Computed values

According to r²SCAN, orthorhombic PbNi2Gd3 (Pnma, #62) has a net moment of 3.8 μB/atom. According to r²SCAN, orthorhombic SnGaAg4 (Imma, #74) has a reflectance (450 nm) of 69 %, a reflectance (550 nm) of 64 %, a reflectance (633 nm) of 66 % and a reflectance (650 nm) of 67 %. According to r²SCAN, trigonal BiBaSbO6 (P-31c, #163) (remark: without LO-TO splitting) has a top optical phonon of 640 cm-1. At the HSE12s level, a neutral Ba vacancy defect (Vac(Ba)) (16-fold site) in hexagonal Al5Ba5Si (P-6m2, #187) (44-site supercell) shows a density of states within about 0.4 eV of the Fermi level of 0.450 states/eV per atom. At the PBEsol, with HSE06's band energies level, trigonal Y2SeS2 (P-3m1, #164) (carriers: holes) shows a hole mobility from full matrix elements, along the best axis of 80 cm²/(V s), a hole mobility in the basal plane, where the crystal is tetragonal, trigonal or hexagonal of 58 cm²/(V s), a hole mobility along c, where the crystal is tetragonal, trigonal or hexagonal of 80 cm²/(V s), a weighted hole mobility, the mobility times the density-of-states mass to the power 3/2 of 17 cm²/(V s), a momentum relaxation time of holes of 16 fs and a size of the Seebeck coefficient with 10¹⁸ holes per cm³, by that model of 340 μV/K. According to PET-OMat-S (machine-learned potential), Hf2Ge (I4/mcm) (-1% biaxial strain in the (001) plane) has a lowest optical phonon at the zone centre (negative if imaginary) of 90.77 cm⁻¹. According to HSE06, orthorhombic TiO2 (titanium dioxide) (Pnma, #62) has a computed band gap of 4.4 eV. When TiO2 (phase not stated) is measured, the band gap is 3.2 eV. At the r²SCAN level, Ti2SnC MAX phase (P63/mmc) shows a permittivity at 633 nm (ε1) of 6.0 and a permittivity at 633 nm (ε2) of 18. According to r²SCAN, hexagonal In4Mg5 (P6_3/mcm, #193) has a states at the Fermi level per eV per atom of its element (In 5s) of 0.097 and a states at the Fermi level per eV per atom of its element (In 5p) of 0.51. According to r²SCAN, As on Si's site next to S on Si's site in diamond cubic Si (Fd-3m) has a binding energy (positive if they attract) (As_Si(+1) + S_Si(0) → As_Si–S_Si(+1)) of 1.03 eV. At the r²SCAN+rVV10 level, CdO(100) on ferroelectric orthorhombic ZrO2(100) shows a work of separation of 1.31 J/m², a shortest distance across of 2.10 Å and an interface dipole of -1.89 eV. At the r²SCAN level, 119Sn Mössbauer spectroscopy of orthorhombic SnGa6Mg2 (Imm2, #44) shows an isomer shift against CaSnO3 or SnO2 (Sn) of 2.82 mm/s, a quadrupole splitting (Sn) of -0.31 mm/s, a field gradient Vzz (Sn) of 3.71 ×10²¹ V/m² and a field gradient's asymmetry (Sn) of 0.14. According to optPBE-vdW, F-site O (O(F)) in rhombohedral BaRhF6 (barium hexafluororhodate(IV)) (R-3m, #166) (with 16.7% oxygen) has a density of states within about 0.4 eV of the Fermi level of 0.111 states/eV per atom, a spin polarisation near the Fermi level of -14.90 %, a net spin moment of the cell of 2 μB and a largest spin moment on one atom of 0.924 μB. At the r²SCAN level, the (010) face of beta-silver metavanadate (Cm, #8) (AgVO3-terminated, with AgVO3 beneath) shows a surface energy of 0.7 J/m2. At the r²SCAN+rVV10 level, β-NaFeO2-type lithium thioindate shows an energy of the cheapest swap of two unlike atoms of 1.21 eV. At the PBEsol level, monoclinic BeSrBaAs2 (Cm, #8) shows a volume of 28 Å³/atom. At the a Pourbaix diagram (r²SCAN, with tabulated energies of ions and oxides) level, tetragonal Mo3Si4 (I4/mmm, #139) (pH: 7) shows a driving force to decompose in water at pH 7 and 0 V of 2.18 eV per atom, a share of its atoms other than O and H that dissolve or leave as gas at pH 7 and 0 V of 57 % and a volume of the solids with oxygen that it turns into at pH 7 and 0 V, over its own of 1.0. At the r²SCAN+rVV10 level, trigonal Ga3InTe4 (P3m1, #156) shows a net moment of 0.0 μB/atom. According to rev-vdW-DF2, orthorhombic SnS (tin monosulfide) (Cmc2_1, #36) (at 4 gigapascals) has a volume of 22 Å³/atom. When SnS (Pnma) at ambient pressure is measured, the volume is 24.31 Å³/atom (diffraction). According to r²SCAN with spin–orbit coupling, tetragonal InCo2Nb2Sb (I-42d, #122) (remark: The undoped crystal's own electrons and holes change the coefficient by 10 μV/K or more up to 10¹⁹ per cm³ at 900 K, and the second set's often at heavier doping and lower temperature too. Those values hang on the gap, and on giving electrons and holes the same relaxation time. HSE06 gives these bands a gap of 0.89 eV) has a undoped conductivity over relaxation time (a, 600 K) of 0.0052 ×10¹⁸ per Ω m s, a undoped conductivity over relaxation time (a, 900 K) of 0.12 ×10¹⁸ per Ω m s, a undoped conductivity over relaxation time (c, 600 K) of 0.0021 ×10¹⁸ per Ω m s and a undoped conductivity over relaxation time (c, 900 K) of 0.053 ×10¹⁸ per Ω m s. At the r²SCAN level, Ruddlesden-Popper Ba2ZrO4 (I4/mmm) shows a rms displacement along one axis at 298 K (Ba) of 0.087 Å, a rms displacement along one axis at 298 K (Zr) of 0.061 Å and a rms displacement along one axis at 298 K (O) of 0.109 Å. At the a thermal average over PBEsol's bands (fitted to HSE06's, with spin-orbit coupling) level, trigonal AlGa2P3 (P3m1, #156) shows a holes' conductivity mass on HSE06's bands of 0.565 mₑ. According to r²SCAN, monoclinic Ag2CuPd6 (C2/m, #12) has a states at the Fermi level of 0.96 per eV per atom. According to r²SCAN, orthorhombic Y4AsP3 (Cmmm, #65) has a resistivity times mean free path along worst axis of 125 ×10⁻¹⁶ Ω m².